Simulation summary

- Na2SnGeCl6 (space group R3), -1% uniaxial strain along [1-100]: PET-OMat-S (machine-learned potential) V/N 31.2 Å³ per atom
- C12H24MnN6O2S4 (space group P21/c): rVV10 V/N 10.4 Å³ per atom [measured: volume 10.80 Å³/atom (200 K, diffraction)]
- CdHgS3SeZn2 (space group Amm2), +1.5% biaxial strain in the (100) plane: ωB97X V/N 23.8 Å³ per atom
- PtIrTe4 (space group P2/m): r2SCAN+rVV10 V/N 24.7 Å³ per atom
- AlCCrNb (space group P63mc): DFT (r2SCAN) V/N 13.3 Å³ per atom
- Br8KNaPu2 (space group P2/m): r2SCAN+rVV10 V/N 35.0 Å³ per atom
- O3TeZn4 (space group I-42m): DFT (PBEsol) V/N 14.8 Å³ per atom
- N3Pb2Y4 (space group P-3m1): DFT (r2SCAN) V/N 19.4 Å³ per atom
- Rb3NaAu2P2 (space group Pm): r2SCAN+rVV10 V/N 28.6 Å³ per atom
- O9PbSr2Zr3 (space group Pnma): DFT (r2SCAN) V/N 14.1 Å³ per atom
- I5KPb2 (space group I4/mcm): r2SCAN+rVV10 V/N 37.9 Å³ per atom
- NbTa5 (space group Cmmm): DFT (r2SCAN) V/N 18.0 Å³ per atom
- Ge2H4O2SSe (space group Pc): r2SCAN+D3(BJ)-ATM V/N 14.5 Å³ per atom
- Fe5O12Tb3 (space group Ia-3d): r2SCAN0 V/N 11.8 Å³ per atom [measured: volume 12.02 Å³/atom (diffraction)]
- Ba3Au3In6SiGe2 (space group Fmm2): DFT (PBEsol) V/N 24.9 Å³ per atom
- Ir2Sb4Sr3 (space group C2/m): r2SCAN+rVV10 V/N 26.9 Å³ per atom